Simulation summary

LaAlGe (#109) | r²SCAN | lightness (L*): 72 | CIELAB a* (+ red, − green): 4 | color parameter b*: 1 | chroma (C*_ab): 4
amorphous Si:H (44 at.% H, ρ = 1.948 g/cm³) | r2SCAN+rVV10 (remark: a learned potential made the glass) | modulus of elasticity: 67.351 GPa | average coordination number: 3.986 | bond length averaged over all bonds: 2.327 Å | energy of formation from the elements: 0.185 eV/atom | P: 3.186 GPa
hexagonal MgB2 | r²SCAN | average volume per atom: 10 Å³ per atom [lab value: volume = 9.68 Å³/atom (diffraction)]
Ba2PtS3 (Immm) | r2SCAN+rVV10 | interband ε_2 at 3 eV: 2.4 | interband ε_2 at 5 eV: 6.1
Rb2Pd2US4 (#12) | r²SCAN | DOS at E_F with SOC: 0.33 per eV per atom
Sc5Ru4In (#123) | r²SCAN | mean Bader charge on scandium atoms: 1.47 e | mean Bader charge on ruthenium atoms: -1.61 e | mean Bader charge on indium atoms: -0.93 e
Sr3Pt2Ge4 (#12) | r²SCAN | small-sphere absorption in water over the 400–700 nm range: 18 μm²/μm³ | small-sphere absorption in water over the 700–1350 nm range: 6.2 μm²/μm³
Zr2FePdCu2In2 (#115) | r²SCAN | V_zz at the Zr nucleus: -0.66 ×10²¹ V/m² | η_Q(Zr): 0.13 | unsigned quadrupole coupling constant (QCC) of Zr: 2.82 MHz | highest Zr NQR frequency: 0.843 MHz | V_zz at the Fe nucleus: 0.35 ×10²¹ V/m² | η_Q(Fe): 0.00
Er3AsSeS (#44) | r2SCAN+rVV10 | transparency bandwidth above the lowest plasmon energy: 0.03 eV | photon-energy span of the hyperbolic band: 0.00 eV | C* (CIE L*C*h): 42 | CIE L*: 47 | CIE a*: 42 | yellowness (b*): -2
LaBi3Fe4O12 (#6) | r2SCAN+U | m_h* (∥ b): 1.6 m_0 | hole mass m_h at 3 degrees from [101]: 2.4 m_0 | m_h* along [10−1]: 3.7 m_0
ZnTa2O6 (P42/mnm), W on Ta's site | DD-RSH-CAM | (−2/−3) charge transition level above the VBM: 5.25 eV
Tl2HfTe3O12 (R-3m) | r²SCAN | V_zz at the Te nucleus: -17.0 ×10²¹ V/m² | η_Q(Te): 0.31